DFT results

With r2SCAN meta-GGA, we obtain for Ti3PtZn2 (space group P4mm, no. 99) a largest sphere-integrated spin magnetic moment of 0.71 μB.
With r2SCAN meta-GGA, we obtain for Cu3Mo2O9 (space group P-1, no. 2) a largest sphere-integrated spin magnetic moment of 0.65 μB. When Cu3Mo2O9 (monoclinic P2_1/m, P21/m) is measured, the ordered moment is 0.57 μB (for Cu, 1.6 K, neutron powder diffraction).